## Hf-Ir compound Hf$_2$Ir (I4/mcm)
LDA results
average DOS within approximately ±0.2 eV of the Fermi level: 0.922 states/eV per atom

## CaAuB (P-6m2), on the lattice of CaIrB
HSE06 results
average DOS within approximately ±0.2 eV of the Fermi level: 0.465 states/eV per atom

## zirconium arsenide (Zr$_2$As) (I4/mmm), +2% uniaxial strain along [001], other dimensions held
PBEsol+SOC results
average DOS within approximately ±0.2 eV of the Fermi level: 0.624 states/eV per atom

## NdRh3B (Pm-3m)
PBEsol results
remark: doubtful
average DOS within approximately ±0.2 eV of the Fermi level: 1.668 states/eV per atom
spin polarisation near the Fermi level: 66.99 %

## Zr-Fe-Co compound Zr$_5$Fe$_4$Co (P4/mmm)
r²SCAN results
average DOS within approximately ±0.2 eV of the Fermi level: 0.795 states/eV per atom
spin polarisation near the Fermi level: -23.34 %
largest single-site spin moment (m$_{max}$): 1.830 μ_B

## V-Ru-Zn compound V$_2$Ru$_3$Zn (P4/mmm)
AM05 results
average DOS within approximately ±0.2 eV of the Fermi level: 0.637 states/eV per atom

## hafnium platinum vanadium sulfide (HfPtVS$_6$) (P312), on the lattice of HfZrVS6
rev-vdW-DF2 results
average DOS within approximately ±0.2 eV of the Fermi level: 0.443 states/eV per atom
spin polarisation near the Fermi level: 99.52 %
largest single-site spin moment (m$_{max}$): 1.100 μ_B

## Au-In-Ga compound Au$_2$InGa$_2$ (P6$_3$/mmc), +3% uniaxial strain along [0001]
PBEsol results
average DOS within approximately ±0.2 eV of the Fermi level: 0.316 states/eV per atom
uniaxial normal stress (compression negative): 3.687 GPa

## Nb-Ir-In compound Nb$_2$Ir$_2$In (P4/mbm), (100) facet, 7.7 Å film
BEEF-vdW results
average DOS within approximately ±0.2 eV of the Fermi level: 0.949 states/eV per atom

## platinum iridium silicide (PtIr$_2$Si$_4$) (R$\bar{3}$m), at 3 GPa
OFR2 results
average DOS within approximately ±0.2 eV of the Fermi level: 0.321 states/eV per atom

## Ta-Ti-W compound TaTiW$_2$ (Imm2)
MS2 results
average DOS within approximately ±0.2 eV of the Fermi level: 0.879 states/eV per atom
average v$_F$: 4.316 10⁵ m/s

## Sr-Au-Ga compound SrAu$_2$Ga$_2$ (P4/nmm), at 1 GPa
LDA results
average DOS within approximately ±0.2 eV of the Fermi level: 0.428 states/eV per atom

## barium zinc germanide (BaZnGe) (P6$_3$/mmc)
LDA results
average DOS within approximately ±0.2 eV of the Fermi level: 0.334 states/eV per atom

## Fe$_2$AlB$_2$ MAB phase, +3.6% uniaxial strain along [100]
PBEsol results
average DOS within approximately ±0.2 eV of the Fermi level: 0.527 states/eV per atom
spin polarisation near the Fermi level: -9.37 %
largest single-site spin moment (m$_{max}$): 1.204 μ_B
elastic strain energy: 11.66 meV/atom
uniaxial normal stress (compression negative): 11.57 GPa
observed: unstrained Fe2AlB2 (Cmmm): ordered moment 1.22 μB (for Fe, 5 K, SQUID saturation magnetization per Fe atom)

## Nb-Mn compound Nb$_4$Mn (I4/m), on the lattice of V4Mn
HSE06 results
average DOS within approximately ±0.2 eV of the Fermi level: 0.528 states/eV per atom

## silver bromide (AgBr$_4$) (C2/m)
SCAN+rVV10 results
remark: doubtful
average DOS within approximately ±0.2 eV of the Fermi level: 0.478 states/eV per atom

## zirconium cobalt nickel antimonide (Zr$_2$CoNiSb$_2$) (P$\bar{4}$m2)
PBEsol+SOC results
average DOS within approximately ±0.2 eV of the Fermi level: 0.454 states/eV per atom

## In-Bi compound In$_4$Bi (P$\bar{3}$m1)
BLYP results
remark: doubtful
average DOS within approximately ±0.2 eV of the Fermi level: 0.428 states/eV per atom

## MnP-type RhGe, +2.25% shear strain between [010] and [001]
r²SCAN results
average DOS within approximately ±0.2 eV of the Fermi level: 0.455 states/eV per atom
elastic strain energy: 1.953 meV/atom
τ$_{shear}$: 1.818 GPa

## Nb-Ti-Mo compound Nb$_3$Ti$_2$Mo$_4$ (P$\bar{3}$m1), on the lattice of Nb3W2Mo4
HSE06 results
remark: doubtful
average DOS within approximately ±0.2 eV of the Fermi level: 0.864 states/eV per atom

## MgTiHgGa (Pmmm)
LDA (VWN) results
average DOS within approximately ±0.2 eV of the Fermi level: 0.474 states/eV per atom
average v$_F$: 4.232 10⁵ m/s

## Ag-Cu-Al compound AgCuAl (I4mm)
HSEsol results
average DOS within approximately ±0.2 eV of the Fermi level: 0.176 states/eV per atom
average v$_F$: 13.25 10⁵ m/s

## TiZrBi (P4/nmm)
HSE06 results
average DOS within approximately ±0.2 eV of the Fermi level: 0.860 states/eV per atom

## strontium magnesium niobium oxide (Sr$_2$MgNbO$_6$) (C2/m)
PBEsol results
average DOS within approximately ±0.2 eV of the Fermi level: 0.767 states/eV per atom